Calculated properties

crystal; symmetry; system; method; remark; result; lab value
LiW2O4IBr4; P-1, #2; -; r²SCAN+rVV10; -; "shear elastic modulus 11 GPa; elastic modulus (E) 28 GPa"; -
Bi2Te3; C2/m; Mg on Bi's site, site 4i at 0.23 0 0.69, in the growth that favours it most; r²SCAN+rVV10 with HSE06 band edges; -; "defect formation energy at the valence band maximum (q = +1) 0.38 eV; defect formation energy at the valence band maximum (q = -1) 1.21 eV"; -
NaAcI4; C2/m, #12; -; r²SCAN+rVV10; -; "hole band mass in a direction inclined at 6° to [100] 0.64 m_0; hole effective mass at 6° from the c* axis 4.3 m_0; hole eff. mass (b direction) 6.6 m_0"; -
ZnO2; Pa-3; +3% biaxial strain in the (001) plane; DFT-PBEsol; -; frequency of the lowest Γ-point optical mode (negative values denote imaginary frequencies) 116.8 cm-1; -
TiTaN2; P4/mmm, #123; -; DFT-r2SCAN; -; "plasma energy 9.57 eV; RMS Fermi velocity 9.20 ×10⁵ m/s; ρ_0λ product 5.03 ×10⁻¹⁶ Ω m²; lowest plasma frequency ω_p 9.42 eV; largest principal value of ω_p 9.65 eV; best-axis ρλ 5.02 ×10⁻¹⁶ Ω m²"; -
BaCa3Si10O6N12; P1, #1; holes in the valence band; r²SCAN+SOC; -; "Seebeck coefficient α for a doping density of 1e+18/cm³ at 300 K 607 μV K⁻¹; Seebeck coefficient α for a doping density of 1e+19/cm³ at 300 K 408 μV K⁻¹; Seebeck coefficient α for a doping density of 1e+20/cm³ at 300 K 212 μV K⁻¹; Seebeck coefficient α for a doping density of 1e+21/cm³ at 300 K 57 μV K⁻¹"; -
Cs3Cr2O8H; C2/c, #15; -; DFT-HSE06; -; "theoretical direct band gap 4.46 eV; theoretical SOC-corrected band gap 4.44 eV"; -
Ni3VSb2(PO4)6; R3, #146; -; r²SCAN+U shifted to the HSE06 gap; -; "real part of the refractive index at 589 nm with the electric field perpendicular to c 2.15; refractive index at 589 nm for light polarized along c 2.40"; -
Ga3AlN2P2; Cm; +0.75% uniaxial strain along [010]; AM05; -; "strain energy E_s 0.484 meV per atom; tension-positive uniaxial stress 1.359 GPa"; -
Aurivillius-phase barium bismuth niobate; -; -; DFT-r2SCAN; has imaginary modes; "frequency of the most unstable phonon mode -85 cm-1; highest lattice vibrational frequency 902 cm-1"; -
fcc Ir; Fm-3m; -; PBEsol+SOC; -; "λ_e-ph 0.40; critical temperature for superconductivity 0.37 K; anisotropic superconducting transition temperature 0.41 K; McMillan T_c 0.40 K; Allen-Dynes superconducting critical temperature 0.41 K; superconducting gap Δ 0.056 meV"; electron–phonon coupling constant 0.34 (by McMillan's formula, inverted McMillan formula from Tc and the Debye temperature), superconducting temperature 0.1125 K (A1)
LiTl2CrF6; Fm-3m; -; r²SCAN+U; -; "convex hull distance ΔE_hull 0.0 meV per atom; mass density 6.97 g cm⁻³; formation energy with SOC -2.635 eV/atom"; -
Zr2PdIn; P4/mmm, #123; -; DFT-r2SCAN; -; N(E_F) 0.70 per eV per atom; -
GdVF6; Fm-3m, #225; -; r²SCAN+U; -; average volume per atom 18.0 A^3/atom; -
PtCo4Ni3; P3m1, #156; -; DFT-r2SCAN; -; bulk modulus 216 GPa; -
IrCl4F6; P21/c, #14; -; r²SCAN+rVV10; -; "average volume of iridium atoms by Bader partitioning 10.2 Å3; average volume of chlorine atoms by Bader partitioning 25.7 Å3; average volume of fluorine atoms by Bader partitioning 14.4 Å3"; -
NaBiTe2; R-3m, #166; -; r²SCAN+rVV10 shifted to the HSE06 gap; -; "refractive index in the long-wavelength limit 3.60; ε_∞ 12.9; optical constant n at 589 nm 5.17; optical birefringence (λ → ∞) 0.370; optical anisotropy Δn (589 nm) 1.427; threshold energy for direct absorption of 1 per micrometer 1.94 eV"; -
Zr2TiAgN; P4/mmm, #123; -; DFT-r2SCAN; -; "principal component of the electric field gradient at the zirconium site -11.6 ×10²¹ V/m²; (V_xx − V_yy)/V_zz at the Zr site 0.11; Zr quadrupolar coupling constant C_Q (absolute value) 49.6 MHz; Zr NQR frequency ν_NQR (highest line) 14.8 MHz; principal component of the electric field gradient at the titanium site -9.13 ×10²¹ V/m²; (V_xx − V_yy)/V_zz at the Ti site 0.00"; -
BaTaVO6; Pmc21, #26; -; DFT-HSE06; -; "theoretical direct band gap 3.25 eV; theoretical SOC-corrected band gap 2.72 eV"; -
LaLuNi2Al4; Amm2, #38; -; DFT-r2SCAN; -; N(E_F) 0.48 per eV per atom; -
ZrSe3 monolayer/Mg(0001) interface; -; -; r²SCAN+rVV10; the sheet didn't stay whole; "unrelaxed work of adhesion 1.283 J/m2; height of the monolayer above the substrate surface 2.513 Å; work function Φ of the contact 3.856 eV; vacuum level shift on adding the 2D layer 1.031 eV"; -
HgBiAs; Cmcm, #63; -; r²SCAN+rVV10; -; bulk modulus 42 GPa; -
weberite Na2NiCrF7; -; -; SevenNet-l3i5+D3(BJ) (machine-learned potential); -; average volume per atom 12.7 A^3/atom; volume 12.37 Å³/atom (diffraction)
Mn3Ta2O8; I41/a, #88; -; r²SCAN+U; -; ΔH_f -2.68 eV/atom; -